First-principles data

YNiAuZn (R3m) (+2.25% biaxial strain in the (0001) plane, other dimensions held) was studied in r²SCAN, where its mean nearest-neighbour distance equals 2.642 angstrom, its minimum distance from Ni to its nearest neighbors equals 2.532 angstrom and its longest Ni–neighbour distance in the first coordination sphere equals 3.106 angstrom. Ni2AlP (P21/c) was studied in r²SCAN, where its average QTAIM atomic volume of Ni equals 13.9 Å^3, its average QTAIM atomic volume of Al equals 6.9 Å^3 and its average QTAIM atomic volume of P equals 14.2 Å^3. CsKB8O12F2 (P321) was studied in r²SCAN, where its main component Vzz of the EFG tensor at Cs equals 1.23 ×10²¹ V/m², its η of the EFG at Cs equals 0.00, its modulus of the cesium nuclear quadrupole coupling e²Qq/h equals 0.102 MHz, its highest Cs NQR frequency equals 0.022 MHz, its main component Vzz of the EFG tensor at K equals 1.68 ×10²¹ V/m² and its η of the EFG at K equals 0.00. Within r2SCAN+rVV10 with HSE06 band edges, Ir3Si4(100) (Pnma) on a TiP2S6(100) (Fdd2) substrate (remark: this method failed a lab check: a barrier's change between two metals on one substrate) is found to have a Schottky barrier to the conduction band of 0.49 eV and a Schottky barrier to the valence band of 1.83 eV. Within r2SCAN+rVV10, NaSnN (P63mc) is found to have a me* of 0.23 m₀. Within r²SCAN, MgCuAs (P4/nmm) is found to have an E_above_hull of 22 meV/atom, a crystal binding energy relative to isolated atoms of 3.25 eV per atom and a ρ of 5.50 g cm⁻³. the β-Al0.25Ga1.75O3/β-Al1.25Ga0.75O3 heterojunction, strained to β-Al0.25Ga1.75O3 (010) was studied in a dielectric-dependent hybrid + spin-orbit coupling, where its CBO (β-Al1.25Ga0.75O3 − β-Al0.25Ga1.75O3) equals 1.035 eV, its calculated band gap Eg of β-Al0.25Ga1.75O3 equals 5.310 eV and its calculated band gap Eg of β-Al1.25Ga0.75O3 equals 6.448 eV. the Ag2RuO2F4(110) surface (C2/m) (terminated by F over Ag, from the bulk band edges) was studied in HSE06, where its CBM depth below vacuum equals 5.53 eV. IrAl3 (P63/mmc) (at 600 K) was studied in r²SCAN, where its phonon frequency below which 50% of the heat is carried equals 80 1/cm and its phonon frequency below which 90% of the heat is carried equals 190 1/cm. Within PBEsol, CaSnS2 (P4/nmm) (started as Pmn21) is found to have a C33 of 133.8 GPa, a C44 of 17.37 GPa, an energy per atom referenced to the P21/m structure of 0.00 meV/atom, an isotropic Poisson ratio (VRH) of 0.274, a longitudinal sound speed in the polycrystalline material of 5.080 km/s and a transverse elastic wave velocity in the polycrystal of 2.836 km/s. Within HSE06, a random alloy of ZnGeAs0.5P1.5 (I-42d) is found to have a bandgap to the lowest conduction state at the zone-edge wave vector (0.5, 0.5, 0) of 1.83 eV. MgIn2S4 (Fd-3m) was studied in r²SCAN, where its shear elastic modulus equals 28 GPa and its Young's modulus E equals 73 GPa. Within r²SCAN, K2Ta3Cl9 (C2/m) is found to have a V/N of 26.0 Å3/atom. When it is measured, the volume is 25.31 Å³/atom (293 K, diffraction). Within r²SCAN, Mg4ZrN4 (P-1) is found to have an RMS atomic displacement (N, a axis, 298 K) of 0.083 angstrom, an rms displacement u_rms of N along [010] at T = 298 K of 0.082 angstrom and a 298 K rms displacement ⟨u_c²⟩^(1/2) of nitrogen atoms of 0.074 angstrom. Within r²SCAN, MnPd5Sn3 (P63/mcm) is found to have a main component Vzz of the EFG tensor at Mn of -2.27 ×10²¹ V/m², a η of the EFG at Mn of 0.00, a modulus of the manganese nuclear quadrupole coupling e²Qq/h of 18.1 MHz, a highest Mn NQR frequency of 5.44 MHz, a main component Vzz of the EFG tensor at Sn of 13.8 ×10²¹ V/m² and a η of the EFG at Sn of 0.09. FeRh4Al5 (P4/mmm) was studied in r²SCAN, where its stiffness matrix element C11 equals 358 GPa, its stiffness matrix element C12 equals 123 GPa, its stiffness matrix element C13 equals 109 GPa, its stiffness matrix element C33 equals 319 GPa, its stiffness matrix element C44 equals 128 GPa and its stiffness matrix element C66 equals 132 GPa. fredrikssonite (Mg2MnO2(BO3)) was studied in r2SCAN+U, where its shear elastic modulus equals 71.7 GPa, its Young's modulus E equals 188 GPa, its Poisson's ratio σ equals 0.31, its ρ equals 3.78 g cm⁻³, its hydrostatic bulk modulus equals 166 GPa and its Ranganathan–Ostoja-Starzewski anisotropy index equals 2.3. Experiment gives Mg2MnO2(BO3) (Pbam) a density of 3.84 g/cm³ (fredrikssonite, measured specific gravity, natural mineral). Within rev-vdW-DF2, Na2LiGaF6 (Fm-3m) is found to have a V/N of 11.7 Å3/atom. BiCuOSe (P4/nmm) was studied in r²SCAN, where its band center of the strongest IR absorption equals 251 1/cm, its integrated intensity of the strongest infrared absorption band equals 1842 km/mol, its total infrared intensity equals 4306 km/mol and its highest infrared-active longitudinal optical mode frequency equals 494 1/cm. Within r²SCAN, CaBi2NbO8 (Cmmm) is found to have a Bi 6s PDOS per atom integrated over occupied states of 1.2, a centroid of the occupied Bi 6s PDOS (EF = 0) of -9.76 eV, a Bi 6p PDOS per atom integrated over occupied states of 1.1, a centroid of the occupied Bi 6p PDOS (EF = 0) of -5.31 eV, a Nb 4d PDOS per atom integrated over occupied states of 2.5 and a centroid of the occupied Nb 4d PDOS (EF = 0) of -4.74 eV. Y2H4Se (R-3m) was studied in r²SCAN, where its average QTAIM atomic volume of Y equals 13.9 Å^3, its average QTAIM atomic volume of H equals 8.1 Å^3 and its average QTAIM atomic volume of Se equals 27.7 Å^3. H in an interstitial position (H_i) in NbO2 (P21/c) (in the growth that favours it most) was studied in r2SCAN with HSE06 band edges, where its ΔHf (EF = E_VBM + Eg/2) equals 1.24 eV. Within r2SCAN + spin-orbit coupling, electrons as charge carriers in ordered Ba0.75Sr0.25O (Cmmm) is found to have an absolute Seebeck coefficient S(T = 600 K) at doping level N = 1e+18 cm⁻³ of -594 μV K⁻¹, an absolute Seebeck coefficient S(T = 600 K) at doping level N = 1e+19 cm⁻³ of -398 μV K⁻¹, an absolute Seebeck coefficient S(T = 600 K) at doping level N = 1e+20 cm⁻³ of -213 μV K⁻¹ and an absolute Seebeck coefficient S(T = 600 K) at doping level N = 1e+21 cm⁻³ of -72 μV K⁻¹. MoWPt4Pd4 (P21/m) (2 + 2 superlattice) was studied in WC, where its DOS within ~0.4 eV of EF equals 0.780 states/eV per atom.